TiPoO4 [P2/c] / r2SCANh / theoretical E_g: 3.29 eV
MgCd3Hg2Te6 [P3m1], +2.4% [1-100] uniaxial strain / PBEsol (remark: doubtful: the gap is so narrow that the bands may be crossed or inverted) / theoretical E_g: 0.05 eV
phosphonium bromide (PH4Br) [P4/nmm] / HSE06 / theoretical E_g: 5.31 eV
Sr2AuBi [Fm-3m] / HSE06 / theoretical E_g: 0.65 eV
SrRhGe3 [I4mm], pressure: 5 GPa / HSE06 / theoretical E_g: 0.00 eV
La4GeBi2 [I-42d] / r2SCAN+rVV10 / theoretical E_g: 0.00 eV
ZrCoRuIn [F-43m] / HSE06 / theoretical E_g: 0.00 eV
RbKMg2P2 [P4mm] / HSE06 / theoretical E_g: 2.36 eV
Zr2WTi2C5 [R3m], ordered R3m structure with 12% unlike-atom pairs / r2SCAN / theoretical E_g: 0.00 eV
Ag7O8(NO3) [Fmm2] / HSE06 / theoretical E_g: 0.00 eV
Pb5SnS6 [C2/m] / HSE06 / theoretical E_g: 0.52 eV
SrCdAs2O7 [P-1] / r2SCAN / theoretical E_g: 3.40 eV
Ga2AlP3 [I-4m2] / M08-HX / theoretical E_g: 4.02 eV
EuAt2 [P-3m1] / HSE06 / theoretical E_g: 2.99 eV
NiAs-type PtSn, +1.6% (11-20) biaxial strain / HSEsol+SOC / theoretical E_g: 0.00 eV; vs observed: unstrained PtSn (B8_1, P63/mmc): band gap 0 eV (a metal, no gap)
CdHgZn2S4 [I-42m], keeping the MgHgZn2S4 lattice / HSE06 / theoretical E_g: 2.13 eV
alpha-cristobalite gallium phosphate / G0W0 with spin-orbit coupling / theoretical E_g: 8.38 eV; vs observed: GaPO4 (P3121): band gap 7.1 eV
LiHg2AlSe4 [I-4], +2% (110) biaxial strain / LC-ωPBE+SOC / theoretical E_g: 5.99 eV
titanium oxybromide (TiOBr) [Pmmn] / r2SCAN+rVV10 / theoretical E_g: 0.28 eV; vs observed: band gap 2.0 eV (single crystal, transmittance edge)
MnPtTeO6 [P-31c] / HSE06 / theoretical E_g: 3.48 eV
C6H22N2O6P2 [P21/c] / GW (G0W0@r2SCAN) / theoretical E_g: 9.38 eV
BaCaFeF7 [P21/c] / HSE06 / theoretical E_g: 5.25 eV
InTe, sheet, on the lattice of InSe / r2SCAN+D3(BJ) / theoretical E_g: 1.53 eV
MgMn2Ge4O12 [C2] / HSE06 / theoretical E_g: 2.73 eV
hcp iron [P6_3/mmc], +2.4% shear, axes [11-20] and [1-100] / MN12-SX / theoretical E_g: 0.00 eV; vs observed: unstrained Fe (phase not stated): band gap 0 eV (a metal, no gap)
yttrium orthoaluminate (YAlO3) [Imma], -1% [100] uniaxial strain / PBEsol / theoretical E_g: 4.37 eV
Ti2Fe2Ir2AlGa [P-4m2] / HSE06 / theoretical E_g: 1.53 eV
Sr2ZrSn(BO3)4 [R-3] / HSE06 / theoretical E_g: 5.83 eV
YPtSn [Pnma] / r2SCAN / theoretical E_g: 0.00 eV
Li3Bi2ScS6 [C2/m] / HSE06 / theoretical E_g: 2.37 eV
B2SbAs [Cm], ordered Cm structure with 50% unlike-atom pairs / HSEsol / theoretical E_g: 1.22 eV
K3Ag3AsP [R3m] / HISS / theoretical E_g: 1.94 eV